DFT results

Task: estimate the r²SCAN result for In₄Pt₃PdBa₂ (space group P4̄m2).
Answer: atomic volume 24.6 Å³/atom

Task: estimate the r²SCAN result for CaAlGe (space group P-6m2).
Answer: atomic volume 22.8 Å³/atom

Task: estimate the GGA-PBEsol result for NbTa₂SiC₄ (space group P3m1).
Answer: atomic volume 13.0 Å³/atom

Q: What does SCAN+rVV10 give for P13C2 (space group R-3m)?
A: The atomic volume is 17.4 Å³/atom.

Task: estimate the HSE06+D3 result for Ga₈Mg₇GeSe₁₂S₈ (space group P3m1).
Answer: atomic volume 21.3 Å³/atom

When Cs2PbN2O6Cl2 (I41/amd) is measured, the volume is 20.52 Å³/atom (298 K, diffraction).
Q: What does r²SCAN give for Cs₂PbN₂O₆Cl₂ (space group I4₁/amd)?
A: The atomic volume is 20.6 Å³/atom.

Task: estimate the r2SCAN+D4 result for ScSbTe₃ (space group Pnma).
Answer: atomic volume 32.7 Å³/atom

Task: estimate the HSE result for TiBi₂O₅ (space group Cmc2₁).
Answer: atomic volume 16.0 Å³/atom

Task: estimate the r²SCAN result for K₃P (space group P6/mmm).
Answer: atomic volume 47.1 Å³/atom

Q: What does r²SCAN give for Pb₃CoMn₂ (space group Cmmm) (remark: doubtful)?
A: The atomic volume is 21.9 Å³/atom.

Q: What does r2SCAN+rVV10 give for Ag₃AsSe₄ (space group Pmn2₁)?
A: The atomic volume is 24.6 Å³/atom.

Task: estimate the r2SCAN+rVV10 result for AuRb₄OBr (space group I4mm).
Answer: atomic volume 35.5 Å³/atom

Q: What does r2SCANh give for Ag2InGaO4 (space group C2/m)?
A: The atomic volume is 13.2 Å³/atom.

Q: What does r²SCAN give for Cu₅Ag₃ (space group P2/m) (+1.5% biaxial strain in the (001) plane)?
A: The atomic volume is 13.9 Å³/atom.

Task: estimate the r²SCAN result for ScAgSeS (space group Cm).
Answer: atomic volume 20.8 Å³/atom

Task: estimate the DFT-LDA result for TiBiS2 (space group P-6m2).
Answer: atomic volume 20.4 Å³/atom